compound & space group & case & theory & result & lab value \\
\hline
InBNSb & R3m, no. 160 & - & PET-OMAD-S (machine-learned potential) & entropy at 298.15 K 93.32 J/(mol K) & - \\
tetragonal silver indium disulfide (AgInS2) & - & - & PBEsol & lowest optical phonon at the zone centre (negative if imaginary) 31.91 cm⁻¹; mean linear thermal expansion coefficient at 300 K 2.940 10⁻⁶/K; mean Grüneisen parameter at 300 K 0.346; heat capacity at constant pressure at 300 K 92.56 J/(mol K); entropy at 298.15 K 150.48 J/(mol K) & - \\
Heusler LuCu2In & Fm-3m & - & PET-OMAD-S (machine-learned potential) & lowest optical phonon at the zone centre (negative if imaginary) 107.3 cm⁻¹; mean linear thermal expansion coefficient at 300 K 18.19 10⁻⁶/K; mean Grüneisen parameter at 300 K 2.173; heat capacity at constant pressure at 300 K 100.64 J/(mol K); entropy at 298.15 K 169.92 J/(mol K) & - \\
SrH$_2$ (strontium dihydride) & Fm$\bar{3}$m, no. 225 & - & PET-OMAD-S (machine-learned potential) & lowest optical phonon at the zone centre (negative if imaginary) 631.0 cm⁻¹; mean linear thermal expansion coefficient at 300 K 14.31 10⁻⁶/K; mean Grüneisen parameter at 300 K 1.107; heat capacity at constant pressure at 300 K 42.57 J/(mol K); entropy at 298.15 K 48.72 J/(mol K) & SrH2 (Pnma): heat capacity = 9.61 cal/(mol K) (298.15 K), standard entropy = 54 J/(mol K) (298 K) \\
α-diiron trioxide (Fe2O3) & R$\bar{3}$c, no. 167 & - & harmonic phonons (r²SCAN, with PBE+U's Born charges) & vibrational entropy at 298 K by r2SCAN 88.0 J/(mol K); lowest phonon among the waves that double the cell (negative if imaginary) by r2SCAN 113 cm⁻¹; highest phonon at Γ without the LO shift by r2SCAN 636 cm⁻¹; mean phonon frequency by r2SCAN 355 cm⁻¹; zero-point energy by r2SCAN 65.9 meV per atom; most imaginary phonon (negative, or 0 if there is none) by r2SCAN 0 cm⁻¹ & standard entropy = 87.4 J/(mol K) (from free-energy function at 298.15 K), highest zone-centre phonon = 614 cm⁻¹ (corundum-type alpha, powder, Raman) \\
BaMg2As2 & C2/m & - & PET-OMAD-S (machine-learned potential) & mean linear thermal expansion coefficient at 300 K 14.21 10⁻⁶/K; mean Grüneisen parameter at 300 K 1.343; heat capacity at constant pressure at 300 K 119.90 J/(mol K); entropy at 298.15 K 175.70 J/(mol K) & - \\
delafossite LaCuO$_2$ & - & - & PBEsol, quasi-harmonic to first order, at constant pressure & heat capacity at constant pressure at 300 K by PBEsol 84.4 J/(mol K) & - \\
SrMgPd & P4/nmm, no. 129 & - & r²SCAN, harmonic, at constant volume & harmonic heat capacity at 298 K by r2SCAN 71.7 J/(mol K) & - \\
Ga2AlAs2Sb & I-4m2 & - & PBEsol & lowest optical phonon at the zone centre (negative if imaginary) 54.75 cm⁻¹; mean linear thermal expansion coefficient at 300 K 5.439 10⁻⁶/K; mean Grüneisen parameter at 300 K 0.663; heat capacity at constant pressure at 300 K 139.08 J/(mol K); entropy at 298.15 K 200.10 J/(mol K) & - \\
K$_4$BeP$_2$ & R$\bar{3}$m, no. 166 & - & PET-OMAD-S (machine-learned potential) & lowest optical phonon at the zone centre (negative if imaginary) 48.53 cm⁻¹; mean linear thermal expansion coefficient at 300 K 29.53 10⁻⁶/K; thermal expansion coefficient across the c axis at 300 K 38.77 10⁻⁶/K; thermal expansion coefficient along the c axis at 300 K 11.04 10⁻⁶/K; mean Grüneisen parameter at 300 K 1.296; heat capacity at constant pressure at 300 K 166.18 J/(mol K) & - \\
CsRb2Au3 & Cmcm & element: Cs & a learned potential, harmonic, at constant volume, on a structure that the potential relaxed and DFT didn't & harmonic heat capacity at 298 K by a learned potential 148.8 J/(mol K) & - \\
YbTe (ytterbium(II) telluride) & Fm$\bar{3}$m, no. 225 & - & PBEsol, quasi-harmonic to first order, at constant pressure, with the electrons' part, if any & heat capacity at constant pressure at 300 K by PBEsol 51.0 J/(mol K) & - \\
MgZnO$_2$ & P4/mmm, no. 123 & - & PET-OMAD-S (machine-learned potential) & mean linear thermal expansion coefficient at 300 K 14.22 10⁻⁶/K; mean Grüneisen parameter at 300 K 2.106; heat capacity at constant pressure at 300 K 82.92 J/(mol K); entropy at 298.15 K 74.88 J/(mol K) & - \\
ceria (ceric oxide) (CeO2) & - & - & r²SCAN, quasi-harmonic to first order, at constant pressure, with the electrons' part, if any & heat capacity at constant pressure at 300 K by r2SCAN 63.6 J/(mol K) & heat capacity = 61.5 J/(mol K) (298 K) \\
Ni3CoO4 & R-3m & - & a learned potential, quasi-harmonic to first order, at constant pressure, on a structure that the potential relaxed and DFT didn't & heat capacity at constant pressure at 300 K by a learned potential 165.6 J/(mol K) & - \\
ThOsPO & P4/nmm & - & PBEsol, quasi-harmonic to first order, at constant pressure & heat capacity at constant pressure at 300 K by PBEsol 90.4 J/(mol K) & - \\
ilmenite sodium metaniobate (NaNbO3) & - & - & PET-OMAD-S (machine-learned potential) & mean linear thermal expansion coefficient at 300 K 14.12 10⁻⁶/K; mean Grüneisen parameter at 300 K 1.183; heat capacity at constant pressure at 300 K 99.05 J/(mol K); entropy at 298.15 K 103.10 J/(mol K) & NaNbO3 (rhombic, Pbcm): standard entropy = 117 J/(mol K) (298 K) \\
CaCu3Co4O12 & Im-3 & - & a learned potential, quasi-harmonic to first order, at constant pressure, on a structure that the potential relaxed and DFT didn't & heat capacity at constant pressure at 300 K by a learned potential 364 J/(mol K) & - \\
cubic rhenium(VI) oxide & - & - & PBEsol with the coupling to phonons & Sommerfeld coefficient γ 2.41 mJ/(mol K²) & Sommerfeld coefficient = 2.8 mJ/(mol K²) (below 4 K, by quasi-adiabatic calorimetry, on a single crystal) \\
Na3MoRh2As3 & P21/m & - & PET-OMAD, quasi-harmonic to first order, at constant pressure (on a structure that the potential relaxed and DFT didn't) & heat capacity at constant pressure at 300 K by a learned potential 216.0 J/(mol K) & - \\
CdHgS$_2$ & R3m, no. 160 & - & PBEsol & lowest optical phonon at the zone centre (negative if imaginary) 30.39 cm⁻¹; mean linear thermal expansion coefficient at 300 K 3.541 10⁻⁶/K; mean Grüneisen parameter at 300 K 0.419; heat capacity at constant pressure at 300 K 93.40 J/(mol K); entropy at 298.15 K 159.12 J/(mol K) & - \\
Cs2TeI6 & Fm-3m & element: Cs & PBEsol, harmonic & ratio of the lowest phonon gap's upper edge to its lower (1 if there is no gap) by PBEsol 1.61; zero-point energy by PBEsol 11.3 meV per atom; vibrational entropy at 298 K by PBEsol 549.9 J/(mol K); mean frequency of Cs's vibrations by PBEsol 35 cm⁻¹; mean force constant of Cs by PBEsol 10 N/m; root-mean-square displacement of Cs along one axis at 0 K by PBEsol 0.0624 Å & - \\
NbNBr & R$\bar{3}$m, no. 166 & - & PET-MAD, harmonic (on a structure that the potential relaxed and DFT didn't) & ratio of the lowest phonon gap's upper edge to its lower (1 if there is no gap) by a learned potential 1.64; zero-point energy by a learned potential 46.6 meV per atom; vibrational entropy at 298 K by a learned potential 89.4 J/(mol K); harmonic heat capacity at 298 K by a learned potential 63.9 J/(mol K) & - \\
Hf$_2$SiGeS$_2$ & P$\bar{4}$m2, no. 115 & - & PET-OMAD-S (machine-learned potential) & mean linear thermal expansion coefficient at 300 K 8.377 10⁻⁶/K; mean Grüneisen parameter at 300 K 1.501; heat capacity at constant pressure at 300 K 137.04 J/(mol K); entropy at 298.15 K 168.12 J/(mol K) & - \\